Computed values

Calculations on a B–B defect pair (B<sub>Si</sub>–B<sub>Ge</sub>) in zinc-blende Si<sub>0.5</sub>Ge<sub>0.5</sub> (F-43m, cubic) (modeled as an ordered alloy) with r²SCAN (remark: B_Si(-1) can rearrange into a lower defect) yield a binding energy (positive if they attract) (B_Ge(-1) + B_Si(-1) → B_Ge–B_Si(-2)) of -0.88 eV. With WC, we obtain for AuBiS2 (R-3m) (+1.5% biaxial strain in the (0001) plane, other dimensions held) a lowest optical phonon at the zone centre (negative if imaginary) of 42.71 cm⁻¹. Calculations on Al on Si's site next to O on N's site in Si2N2O (Cmc21) with HSE06 yield a binding energy (positive if they attract) (Fermi level at the valence band's top) of 0.77 eV, a binding energy (positive if they attract) (Fermi level at mid-gap) of 1.55 eV and a binding energy (positive if they attract) (between neutral defects) of 5.44 eV. With vdW-DF, we obtain for stannite Cu<sub>2</sub>CdSnSe<sub>4</sub> (under uniaxial strain of -2% in the [100] direction) an energy relative to the unstrained cell of 0.871 meV/atom and a uniaxial stress, positive in tension of -0.503 GPa. With r2SCAN+rVV10 with HSE06 band edges, we obtain for Cmc21 WP2(021) on P42/m La2Pd2O5(111) (remark: this method failed a lab check: a barrier's change between two metals on one substrate) an electron barrier of 1.91 eV and a hole barrier of 0.95 eV. With HSE06, we obtain for the (100) surface of CuTi2O2(PO4)2 (P21/c) (ending in half a plane of Cu over O, from the bulk band edges) a surface ionization energy of 8.8 eV. Calculations on BaCuF<sub>5</sub> (C2/m, monoclinic) with r²SCAN yield a formation energy of -2.8 eV/atom. Calculations on In 3d5/2 core-level photoemission in ordered InAs<sub>0.25</sub>P<sub>0.75</sub> (P-43m, cubic) with HSE06 yield a binding energy from the valence band top of 441.17 eV. Calculations on orthorhombic Sr2PdAgIn4 (#38) with r²SCAN yield a mean Bader charge (Sr) of 1.36 e, a mean Bader charge (Pd) of -1.04 e, a mean Bader charge (Ag) of -0.82 e and a mean Bader charge (In) of -0.21 e. With r²SCAN, we obtain for FeIrZn (Imm2) an interband ε2 (0.5 eV) of 32, an interband ε2 (0.75 eV) of 44, an interband ε2 (1 eV) of 31, an interband ε2 (1.25 eV) of 28, an interband ε2 (1.5 eV) of 23 and an interband ε2 (2 eV) of 22. With r²SCAN, we obtain for PrBi2O4I (P4/mmm) a shear modulus of 36.8 GPa, a Young's modulus of 93.5 GPa, a Poisson ratio of 0.27, a density of 8.00 g/cm³, a hydrostatic bulk modulus of 61.6 GPa and a universal anisotropy index of 1.3. Calculations on ordered CaI<sub>1.5</sub>Br<sub>0.5</sub> (P-3m1, trigonal) with r2SCAN+rVV10 yield a layer thickness between outermost nuclei of 3.64 Å, a layer strain when freed of 0.0 %, a layer spacing in the crystal of 6.91 Å and a shortest contact between layers of 4.16 Å. With r2SCAN with spin–orbit coupling, we obtain for n-type conduction in La<sub>2</sub>HfO<sub>5</sub> (C2/c, monoclinic) a highest power factor over relaxation time (300 K) of 4.1 ×10¹⁰ W/(m K² s), a highest power factor over relaxation time (600 K) of 10 ×10¹⁰ W/(m K² s) and a highest power factor over relaxation time (900 K) of 16 ×10¹⁰ W/(m K² s). Calculations on VW<sub>6</sub>Mo<sub>5</sub> (Immm, orthorhombic) with r²SCAN (remark: metallic, and in good metals electrons carry most of the heat) yield a bulk over shear modulus of 2.08, a longitudinal sound speed of 5.73 km/s, a transverse sound speed of 3.10 km/s, a mean sound speed of 3.46 km/s, a Debye temperature of 413 K and a minimum lattice thermal conductivity of 1.1 W/(m K). Calculations on n-type conduction in RbYTe<sub>2</sub> (P6<sub>3</sub>/mmc, hexagonal) with HSE06 with spin–orbit coupling yield a Seebeck coefficient at 300 K (doping 1e+18 per cm³) of -527 μV/K, a Seebeck coefficient at 300 K (doping 1e+19 per cm³) of -330 μV/K, a Seebeck coefficient at 300 K (doping 1e+20 per cm³) of -149 μV/K and a Seebeck coefficient at 300 K (doping 1e+21 per cm³) of -43 μV/K. With SOGGA, we obtain for rock-salt InN ((110) in-plane biaxial strain of -2.4%, no out-of-plane cell relaxation) (remark: without LO-TO splitting) a highest zone-center phonon frequency of 367 cm-1. Measurements on InN (F-43m) find a highest zone-centre phonon of 457 cm⁻¹ (film, Raman scattering). Calculations on YMg3Pt12 (P4/mmm) with r²SCAN yield a states at Fermi level with spin-orbit coupling of 0.94 per eV per atom and a cohesive energy with spin-orbit coupling of 5.13 eV/atom. Calculations on RbK2TbV2O8 (P-3m1) with r²SCAN (remark: without LO-TO splitting) yield a highest zone-center phonon frequency of 958 cm-1. Calculations on K2ZrF6 (P-31m) with LDA yield a mean electronic relative permittivity of 2.054, a long-wavelength refractive index (mean over directions) of 1.433 and a birefringence (extraordinary less ordinary index) of -0.002. When K2ZrF6 (monoclinic, C2/c) is measured, the refractive index is 1.455 (at 589 nm). With r²SCAN, we obtain for V<sub>5</sub>Rh<sub>6</sub>Ge (Immm, orthorhombic) an elastic constant (C44) of 141 GPa, an elastic constant (C55) of 163 GPa and an elastic constant (C66) of 123 GPa. Calculations on CaMgPt<sub>2</sub>Al<sub>2</sub> (P-3m1, trigonal) with r²SCAN yield a resistivity times mean free path along worst axis of 18.2 ×10⁻¹⁶ Ω m². Calculations on Sc3Cu2In3 (P-62m) with r²SCAN yield a resistivity times mean free path along worst axis of 24.9 ×10⁻¹⁶ Ω m². Calculations on CsRbSnCl4 (I4mm) with r2SCAN+rVV10 yield a computed least direct gap of 1.68 eV and a computed band gap with spin-orbit coupling of 1.50 eV. With r²SCAN, we obtain for tetragonal YOF (at a temperature of 300 K) a lattice thermal conductivity (a) of 6.8 W/(m K), a lattice thermal conductivity (b) of 6.8 W/(m K) and a lattice thermal conductivity (c) of 3.8 W/(m K).